First-principles data

We ran r2SCAN+rVV10 on HgSn3SbAs (P21/m) and found that its mean Bader charge (Hg) is -0.34 e, its mean Bader charge (Sn) is 0.41 e, its mean Bader charge (Sb) is -0.14 e and its mean Bader charge (As) is -0.77 e.
When the (111) surface of TiIr (Pm-3m) (ending in half a plane of Ir over Ti) is calculated with r2SCAN, the moment within spheres of topmost atoms (Ir) is 0.00 μB.
When VMg3Br8 (R-3m) is calculated with r2SCAN+U+rVV10, the energy above hull is 0.0 meV/atom and the density is 4.00 g/cm³.
When InY2 (P63/mmc) is calculated with r2SCAN, the states at the Fermi level is 0.82 per eV per atom.
When a RbHS(11-20) slab (R3m) (12.9 Å slab) is calculated with r2SCAN, the surface electron affinity is 1.27 eV.
When Pb3Al (Pm-3m) is calculated with PET-OMAD-S (machine-learned potential), the formation energy is 0.17 eV per atom.
When Mn3P (I4mm) is calculated with r2SCAN, the bulk modulus is 89 GPa.
We ran r2SCAN on Ga2Au2MgCa (P-3m1) and found that its plasma frequency is 6.14 eV, its rms Fermi velocity is 9.32 ×10⁵ m/s, its resistivity times mean free path is 12.8 ×10⁻¹⁶ Ω m², its lowest plasma frequency is 3.84 eV, its highest plasma frequency is 7.02 eV and its resistivity times mean free path along best axis is 10.1 ×10⁻¹⁶ Ω m².
When ScCoNiGe2 (I-4m2) is calculated with HSEsol, the calculated band gap is 0.00 eV.
When PtTe (R-3m) is calculated with r2SCAN, the volume is 23.8 Å³ per atom. Measurements on it find a volume of 22.65 Å³/atom (diffraction).
When Sn2Ba3P4 (P21/c) is calculated with r2SCAN+rVV10, the bulk over shear modulus is 1.70, the longitudinal sound speed is 4.08 km/s, the transverse sound speed is 2.34 km/s, the mean sound speed is 2.60 km/s, the Debye temperature is 247 K and the minimum lattice thermal conductivity is 0.50 W/(m K).
When Zn4Pt2Y3 (C2/m) is calculated with r2SCAN, the unscreened plasma energy of free electrons is 4.30 eV, the least unscreened plasma energy over polarisations is 3.73 eV, the lowest plasmon is 13.22 eV, the plasmonic quality −ε1/ε2 at 633 nm is 0.83, the sunlight absorbed by an opaque piece is 34 % and the daylight through a 10 nm film is 39 %.
We ran r2SCAN+rVV10 on CuIn2Se4 (C2/m) and found that its states at the Fermi level per eV per atom of its element (Cu 3d) is 0.33, its states at the Fermi level per eV per atom of its element (In 5s) is 0.015, its states at the Fermi level per eV per atom of its element (In 5p) is 0.023 and its states at the Fermi level per eV per atom of its element (Se 4p) is 0.21.
We ran r2SCAN on Ca2Au2In3Al (Cm) and found that its colour CIELAB (L*) is 80, its colour CIELAB (a*) is 1, its colour CIELAB (b*) is -5 and its colour CIELAB (C*) is 5.
We ran r2SCAN with HSE06 band edges on ZrRu on top of GaP(001) (remark: this method failed its lab check) and found that its electron barrier is 1.01 eV and its hole barrier is 1.22 eV.
When V2NpO6 (C2/m) is calculated with r2SCAN+U, the energy above hull is 13 meV/atom and the density is 6.82 g/cm³.
When Fe2Pt3Ni2 (Cm) (-3% biaxial strain in the (010) plane) is calculated with PBEsol+DMFT, the largest lasting moment of a d shell in the paramagnet is 2.558 μB and the largest instantaneous moment of a d shell is 2.780 μB.
When RhSrP (P-6m2) is calculated with LAK, the volume is 22.2 Å³ per atom.
When MgPtSi2 (P21/m) is calculated with r2SCAN, the shear modulus is 41.5 GPa, the Young's modulus is 112 GPa, the Poisson ratio is 0.34, the density is 6.86 g/cm³, the hydrostatic bulk modulus is 113 GPa and the universal anisotropy index is 1.5.
When Hf3ZrC2Sb2 (P3m1) is calculated with r2SCAN (remark: metallic, and in good metals electrons carry most of the heat), the bulk over shear modulus is 2.43, the longitudinal sound speed is 4.68 km/s, the transverse sound speed is 2.42 km/s, the mean sound speed is 2.70 km/s, the Debye temperature is 310 K and the minimum lattice thermal conductivity is 0.79 W/(m K).
We ran r2SCAN on SrPt3As (I4mm) and found that its wavelength (dip in reflectance) is 540 nm and its reflectance (dip in reflectance) is 46 %.
We ran r2SCAN on Rh2NiMgC (P4/mmm) and found that its reflectance (450 nm) is 51 %, its reflectance (550 nm) is 60 %, its reflectance (633 nm) is 63 % and its reflectance (650 nm) is 63 %.
We ran r2SCAN on ZnCu4Ni15 (P4/mmm) and found that its magnetisation is 0.45 T and its spin polarisation at Fermi level is -63 %.
When La3CuSiSe7 (P63) (at 600 K) is calculated with r2SCAN+rVV10, the lattice thermal conductivity (a) is 0.97 W/(m K), the lattice thermal conductivity (b) is 0.97 W/(m K) and the lattice thermal conductivity (c) is 1.1 W/(m K).
When LiMn2I6 (P-31m) is calculated with r2SCAN+U+rVV10, the formation energy is -0.83 eV per atom.
When Ag4OF (P2/m) is calculated with HSE06, the sizes of the largest moments within atomic spheres (O) is 0.13 μB.
When Ca3SbAs (Pnma) is calculated with r2SCAN+rVV10, the density is 3.33 g/cm³, the energy above competing phases is 25 meV/atom and the cohesive energy is 3.78 eV/atom.
We ran HSE12s on the (110) surface of MgYAu2 (P4/mmm) (7.2 Å film) (remark: doubtful: it includes the strain energy of another functional's geometry) and found that its surface energy is 0.88 J/m².
When the BaTiSi3O9(0001) [P-6c2]/Bi2Te2Se(0001) [R-3m] interface is calculated with r2SCAN+rVV10, the work of separation is 0.27 J/m², the shortest distance across is 2.84 Å and the interface dipole is -0.23 eV.
When ScGeSi (Cmcm) is calculated with r2SCAN, the nearest neighbours (Si–Si) is 2.38 Å, the nearest neighbours (Ge–Ge) is 2.67 Å and the nearest neighbours (Sc–Si) is 2.78 Å.
We ran r2SCAN+U on U2Ca2O7 (P-1) and found that its electron mass (at 11° from c) is 1.5 m_e and its electron mass (at 10° from b) is 1.9 m_e.
When CdScKF6 (P312) is calculated with PET-MAD-S 1.6 (machine-learned potential), the shear modulus (Hill average) is 15.34 GPa, the Young's modulus (Hill average) is 40.31 GPa, the elastic constant C11 is 70.48 GPa, the elastic constant C12 is 43.76 GPa, the elastic constant C13 is 20.70 GPa and the elastic constant C33 is 39.84 GPa.